First-principles data

| Formula | Space group | System | Functional | Calculated E_gap [eV] | lab value |
|---|---|---|---|---|---|
| wolframite-type MgWO4 | P2/c | -1.5% uniaxial strain along [010], other dimensions held | SCAN | 3.76 | unstrained MgWO4 (wolframite, monoclinic, P2/c): band gap 4.06 eV |